First-principles data

Task: estimate the PET-OMAD-S (machine-learned potential) result for MgO (Fm-3m) (remark: without LO-TO splitting).
Answer: highest-frequency Γ mode without LO–TO splitting 399 1/cm
When it is measured, the highest zone-centre phonon is 396.5 cm⁻¹ (rocksalt, single crystal, 295 K, infrared reflectance).